| compound | symmetry | experiment | method | remark | calculated VBM–CBM gap [eV] |
|---|---|---|---|---|---|
| BeZnSi2P4 | I-4, tetragonal | - | HSE06 | - | 1.97 |
| Bi4Te3S3 | R3m | Bi2Te1.5S1.5 (alloy, R-3m): band gap = 0.2 eV (ARPES at 10-80 K) | r2SCAN+rVV10 | without spin-orbit coupling | 0.54 |